Computed values

Crystal  Symmetry  System  Method  Remark  Result  measured
α-TeO2  P41212  -  rVV10  -  lattice constant a 4.918 Å; c 7.590 Å  a = 4.811, c = 7.613 Å (powder X-ray diffraction)
Ni2As  P4/nmm  -  DFT-r2SCAN  -  electronic density of states at the Fermi level N(EF) 0.90 per eV per atom  -
4H-carborundum  -  B substituting for Si neighboring B substituting for Si  DFT-HSE06  -  complex binding energy for Fermi level at the valence band maximum (> 0 is attractive) 0.91 eV; complex binding energy for Fermi level in the middle of the gap (> 0 is attractive) -0.57 eV; complex binding energy for Fermi level at the conduction band minimum (> 0 is attractive) -0.57 eV; complex binding energy for neutral pair from neutral constituents (> 0 is attractive) 0.91 eV  -
RbNiH₃  P6₃/mmc  -  r²SCAN shifted to the HSE06 gap  -  n(E ⊥ c) at 589 nm 1.82; index of refraction along c at a wavelength of 589 nm 3.16  -
MgAgGa  I4mm  -  DFT-r2SCAN  -  number of 4d electrons per silver atom in filled states 9.8; occupied Ag 4d band center relative to the Fermi level -5.75 eV; number of 4s electrons per gallium atom in filled states 1.6; occupied Ga 4s band center relative to the Fermi level -6.42 eV; number of 4p electrons per gallium atom in filled states 2.9; occupied Ga 4p band center relative to the Fermi level -3.25 eV  -
Y3ScO6  Ia-3  Cr on Y's site  the study of a defect (r²SCAN, along one configuration coordinate)  -  FWHM of the defect emission band at room temperature 0.76 eV; HR factor of the defect 20.6  -
silicon monoselenide  P2₁/c  -  DFT-r2SCAN  -  formation energy -0.34 eV per atom  -
FeCoAlB  F-43m  -  DFT-r2SCAN  -  formation energy 0.10 eV per atom  -
MnAgZnIn  P4mm  -  DFT-r2SCAN  -  mean Fermi speed 6.057 10⁵ m/s; largest local spin magnetic moment μ_spin 3.784 Bohr magnetons  -
K₆U₂Mo₄O₂₁  P1̄  -  DFT-r2SCAN  -  Pugh's ductility index (B/G) 2.73; longitudinal speed of sound 3.37 km/s; vt 1.67 km/s; vm 1.88 km/s; Debye characteristic temperature 212 K; minimum phonon thermal conductivity 0.54 W/mK  -
MgAg₆Cd  Pmm2  spin-orbit: if heavy  phonons alone in r²SCAN, at 300 K  -  ρph(300 K) from r2SCAN with any SOC correction 3.58 μΩ·cm; electron λ_mfp (300 K, r2SCAN, any SOC correction applied) 30.2 nm  -
Fd-3m LaPt2(111) on R-3c Al2O3(0001)  -  -  r²SCAN+rVV10  -  minimum atom–atom distance between film and substrate 2.46 Å; interface dipole 0.952 eV  -
Fe₃Al₂Si₄  Cmcm  neutral vacancy on the Si sublattice, Si-rich growth conditions, 4c site at fractional coordinates (0, 0.95, 0.25)  DFT-r2SCAN  -  formation energy before relaxation 2.23 eV  -
Bi₃ScS₆  P2₁/m  -  HSE06 with spin–orbit coupling  -  intrinsic carrier concentration at 600 K 2.6e+15 cm^-3; intrinsic carrier concentration at 900 K 1.7e+17 cm^-3  -
Tb₃Tl₅  Cmcm  -  DFT-r2SCAN  metallic, and in good metals electrons carry most of the heat  Pugh's ductility index (B/G) 2.52; longitudinal speed of sound 2.85 km/s; vt 1.45 km/s; vm 1.62 km/s; Debye characteristic temperature 162 K; minimum phonon thermal conductivity 0.36 W/mK  -
LaAuO₃  Pbcm  temp. 600 K  DFT-r2SCAN  -  phonon frequency below which 50% of the heat is carried 48 cm⁻¹; phonon frequency below which 90% of the heat is carried 128 cm⁻¹  -
CeZr₂N₄  R3̄m  -  r²SCAN with spin–orbit coupling  -  spin splitting ΔEVB 0.00 meV; spin-splitting parameter α of the valence band 0.00 eV Å; magnitude of the conduction-band spin splitting 0.00 meV; conduction band spin splitting parameter αc 0.00 eV Å  -
ferroelectric caesium dihydrogen phosphate  -  n-type conduction  r²SCAN with spin–orbit coupling  -  Seebeck coefficient at room temperature and a carrier concentration of 1e+18 cm⁻³ -398 uV/K; Seebeck coefficient at room temperature and a carrier concentration of 1e+19 cm⁻³ -208 uV/K; Seebeck coefficient at room temperature and a carrier concentration of 1e+20 cm⁻³ -66 uV/K  -
orthorhombic BiInO₃(100)/PbFCl-type CaHBr(001) heterostructure, coincidence cell 2  -  -  r²SCAN+rVV10 with HSE06 band edges  -  valence band offset (BiInO₃ relative to CaHBr) 0.669 eV; conduction band offset (BiInO₃ relative to CaHBr) -0.646 eV  -
rubidium iron diphosphate  P2₁/c  -  r²SCAN+U  -  calculated band-gap energy 2.86 eV  -
cubic CoSi₂(111)/tetragonal AgGaS₂(110)  -  -  r²SCAN+rVV10 with HSE06 band edges  this method failed a lab check: a barrier's change between two metals on one substrate  n-SBH 0.428 eV; p-SBH 1.84 eV  -
GaSiO₃  P3̄1m  (112̄0) surface, 9.4-Å-thick slab  DFT-HSE06  -  valence band maximum below the vacuum level 8.19 eV  -
lithium hexahydroxostannate  P2₁/c  temp. 300 K  DFT-r2SCAN  -  third-order force as a percentage of the second-order force for classical thermal displacements 21  -
La₂Cu₂AsO₂S  P4mm  -  DFT-r2SCAN  -  K0 84 GPa  -
KSnH  P21/m  -  DFT-HSE06  -  calculated band-gap energy 0.88 eV  -
amorphous Ge35S65  -  -  r²SCAN+rVV10  a learned potential made the glass; this method failed its lab check; its conductivities tend to be low  AF thermal conductivity at 600 K 0.242 W/mK  -
Rb₂NiO₂  I4/mmm  -  r²SCAN+U  -  EFG Vzz (Rb) 3.89 ×10²¹ V/m²; asymmetry parameter of the electric field gradient at Rb 0.00; Rb quadrupolar coupling magnitude 12.6 MHz; highest nuclear quadrupole resonance frequency of rubidium 6.28 MHz; EFG Vzz (Ni) 0.61 ×10²¹ V/m²; asymmetry parameter of the electric field gradient at Ni 0.00  -
CoNiIr₃In₂  Aem2  -  DFT-r2SCAN  -  formation energy -0.01 eV per atom  -
orthorhombic ZnGeN2  Pna21  O on N's site, site 4a at 0.1 0.14 0.39  DFT-HSE06  -  (0/1+) charge transition level above the VBM 3.22 eV; donor ionization energy (0/1+) 0.03 eV  -
TiB on 3C-SiC(110)  -  -  DFT-r2SCAN  -  interfacial energy γ 0.97 J m⁻²  -
KCd4P3  R-3m  -  r²SCAN with spin–orbit coupling  -  spin splitting ΔEVB 0.00 meV; spin-splitting parameter α of the valence band 0.00 eV Å; magnitude of the conduction-band spin splitting 0.00 meV; conduction band spin splitting parameter αc 0.00 eV Å  -
Fm-3m MgO(100) on P4/nmm LaSF(001)  -  -  r²SCAN+rVV10  -  interface separation energy 0.373 J m⁻²; minimum atom–atom distance between film and substrate 2.93 Å; interface dipole -0.0758 eV  -